DFT-HSE06 gives L21 Ag2GdIn (shear strain of +4.5% between the [110] and [001] directions) a magnetic moment per atom of 1.79 μB per atom.
r2SCAN+rVV10 gives SbScY in #139 a magnetic moment per atom of 0.46 μB per atom.
DFT-r2SCAN predicts that CeOPRu in #129 has a magnetic moment per atom of 0.18 μB per atom. In experiments on it, the saturation moment per atom is 0.1075 μB (tetragonal ZrCuSiAs type, single crystal, along c, 2 K, SQUID magnetization).
DFT-r2SCAN predicts that NbVMn in Amm2 has a magnetic moment per atom of 0.00 μB per atom.
DFT-r2SCAN gives Mn4AlSi3N8 in P1 a magnetic moment per atom of 0.00 μB per atom.
DFT-PBEsol predicts that Mn7N2Ni in #123 (lattice fixed to that of Mn7PdN2) (remark: doubtful) has a magnetic moment per atom of 0.67 μB per atom.
DFT (LDA) predicts that Ni2MnGa in Fm-3m has a magnetic moment per atom of 0.95 μB per atom. Measurements on Ni2MnGa (Fm-3m) find a saturation moment per atom of 1.04 μB (L21, spontaneous magnetisation at 4.2 or 5 K).
DFT-HSE06 predicts that CdInLiMgTe4 in #82 has a magnetic moment per atom of 0.00 μB per atom.
DFT-r2SCAN predicts that Fe3Ni7PdPt in #47 (shear strain of +1.8% between the [010] and [001] directions) has a magnetic moment per atom of 1.29 μB per atom.
DFT-r2SCAN predicts that BiCs2O6V in #19 has a magnetic moment per atom of 0.00 μB per atom.
DFT-HSE06 gives F6MnV in #148 (remark: doubtful: it relaxed to a cell whose proportions differ from the given one's by over 8%) a magnetic moment per atom of 0.75 μB per atom.
DFT-r2SCAN predicts that Ba3PbNiCrRe2O12 in R3m has a magnetic moment per atom of 0.10 μB per atom.